DFT results

When Immm V3B4(001) on P-3m1 Hf2N2S(0001) is calculated with r²SCAN+rVV10, the shortest film–substrate distance is 1.94 Å and the interface dipole is -0.50 eV.
We ran r²SCAN+rVV10 on Cu3PSe2S2 (space group #31) and found that its incompressibility is 83 GPa.
When Ga2Al4O8(O2) (space group #58) is calculated with r²SCAN+rVV10, the net magnetization is 0.0 μ_B/atom.
When a film of Ag(111) on BaMg2P2(0001) is calculated with r²SCAN+rVV10 with HSE06 band edges (remark: this method failed a lab check: a barrier's change between two metals on one substrate), the Ec − EF at the interface is 0.503 eV and the EF − Ev at the interface is 1.25 eV.
When rock-salt ZrN (space group Fm-3m) is calculated with DFT-r2SCAN, the plasma energy ħω_p is 8.9 eV, the rms Fermi velocity is 1.06 ×10⁶ m/s, the logarithmic average phonon frequency ω_log is 29 meV, the λ-weighted rms phonon frequency √⟨ω²⟩ is 38 meV, the Eliashberg function moment 2∫ω α²F(ω) dω is 1200 meV² and the phonon energy at which the cumulative electron-phonon coupling λ(ω) reaches half its total is 25 meV. As measured, ZrN (Fm-3m) has a plasma energy of 8.08 eV (film, Drude-Lorentz fit to a published dielectric function).
We ran DFT-r2SCAN on Sc6RhZn5 (space group #65) and found that its mean Bader basin volume V_Bader of Sc is 11.9 Å³, its mean Bader basin volume V_Bader of Rh is 28.3 Å³ and its mean Bader basin volume V_Bader of Zn is 23.6 Å³.
We ran r²SCAN + spin-orbit coupling on positive charge carriers (holes) in Ag2TeSe2S (space group #9) (remark: The undoped crystal's own electrons and holes change the coefficient by 10 μV/K or more up to 10¹⁸ per cm³ at 600 K and up to 10¹⁹ at 900 K, and the second set's often at heavier doping and lower temperature too. Those values hang on the gap, and on giving electrons and holes the same relaxation time. r2SCAN usually makes a gap too narrow. HSE06 gives these bands a gap of 1.24 eV) and found that its thermopower S with 1e+18 carriers/cm³ at 300 K is 515 uV/K, its thermopower S with 1e+19 carriers/cm³ at 300 K is 325 uV/K, its thermopower S with 1e+20 carriers/cm³ at 300 K is 167 uV/K and its thermopower S with 1e+21 carriers/cm³ at 300 K is 53 uV/K.
We ran r²SCAN+rVV10 with HSE06 band edges on an Al substitutional on Ge (Al_Ge) in Hg2GeSiAs4 (space group #82) (in the growth that favours it most) and found that its defect formation energy E^f for a mid-gap Fermi level is 0.37 eV.
We ran r²SCAN+rVV10 on CdC12N2H10Br2 (space group #2) and found that its distance to the convex hull is 191 meV/atom, its energy of cohesion is 4.92 eV per atom and its density is 2.47 g/cm^3.
We ran DFT-r2SCAN on Bi2(SeO4)(TeO3)2 (space group #15) and found that its electron density-of-states effective mass is 3.3 m₀, its NC (300 K) is 1.5e+20 cm⁻³, its energy separation between the two lowest conduction bands is 0.21 eV, its effective mass (holes) is 7.0 m₀, its hole density-of-states effective mass is 9.8 m₀ and its VB effective density of states at 300 K is 7.7e+20 cm⁻³.
When C16H10AuN6NaS6 (space group #14) is calculated with r²SCAN+rVV10, the electron density-of-states effective mass is 9.4 m₀, the NC (300 K) is 7.3e+20 cm⁻³, the energy separation between the two lowest conduction bands is 0.00 eV, the effective mass (holes) is 3.6 m₀, the hole density-of-states effective mass is 3.2 m₀ and the VB effective density of states at 300 K is 1.4e+20 cm⁻³.
When La2Mo3O12 (space group P-421m) is calculated with DFT-r2SCAN (remark: signs depend on the cell's orientation), the d14 coefficient is 6.7 pC/N and the d36 coefficient is 0.1 pC/N.
We ran DFT-HSE06 on Mn2VI6 (space group Pnnm) and found that its calculated minimum direct band gap is 3.16 eV, its density is 5.08 g/cm^3 and its formation energy with respect to competing phases is 85 meV/atom.
We ran DFT-r2SCAN on Sc5TaCo6 (space group #71) (remark: metallic, and in good metals electrons carry most of the heat) and found that its bulk modulus divided by modulus of rigidity is 1.60, its longitudinal sound velocity is 5.66 km s⁻¹, its transverse sound velocity is 3.31 km s⁻¹, its mean sound velocity vm is 3.67 km s⁻¹, its characteristic Debye temperature Θ is 440 K and its minimum lattice thermal conductivity is 1.1 W/m·K.
We ran DFT-r2SCAN on Ir3Sn7 (space group #229) and found that its λ_dip (reflectance) is 690 nm and its R_min at the reflectivity dip is 48 %.
When CrCo3 (space group Pmmn) is calculated with DFT-r2SCAN, the Fermi-level DOS projected onto Cr 3d orbitals (per eV per Cr atom) is 0.69 and the Fermi-level DOS projected onto Co 3d orbitals (per eV per Co atom) is 0.60.
When Sc2Pd8Te (space group #123) is calculated with DFT-r2SCAN, the 450 nm reflectance is 56 %, the 550 nm reflectance is 62 %, the 633 nm reflectance is 57 % and the 650 nm reflectance is 56 %.
We ran DFT-r2SCAN on a neutral Ru vacancy in RuB2 (space group Pmmn) (Ru-rich) and found that its unrelaxed E_form is 4.67 eV and its change in net magnetic moment is 0.0 Bohr magnetons.
We ran DFT-r2SCAN on LiNb3O8 (space group #14) and found that its effective mass mn* for electrons 11° away from the a axis is 2.6 m₀, its effective mass of electrons at an angle of 11° to the normal of the ab plane is 4.6 m₀ and its electron mass parallel to the b-axis is 14 m₀.
We ran r²SCAN with HSE06 band edges on a vacant O site (Va_O) in In2Ge2O7 (space group #227) (site 48f at 0.42 0.12 0.12) (remark: further charges may be stable) and found that its E(2+/+) - E_VBM is 3.06 eV, its E_CBM - E(2+/+) is 0.03 eV, its E(+/0) - E_VBM is 3.08 eV and its E_CBM - E(+/0) is 0.01 eV.
When Ti3CrB4 (space group #6) is calculated with DFT-r2SCAN, the m(Cr) is 0.75 Bohr magnetons.
We ran r²SCAN+rVV10 on Tl8Po3 (space group C2/m) and found that its bulk resistivity times mean free path along the axis where the product is largest is 68.5 ×10⁻¹⁶ Ω m².
We ran DFT-r2SCAN on Sm2O2Se (space group P-3m1) and found that its cell volume per atom is 19 Å^3/atom. Experiment gives it a volume of 18.36 Å³/atom (diffraction).
When a vacant In site (Va_In) in bixbyite In2O3 (space group #206) is calculated with PBE0, the E(0/3-) - E_VBM is 2.47 eV.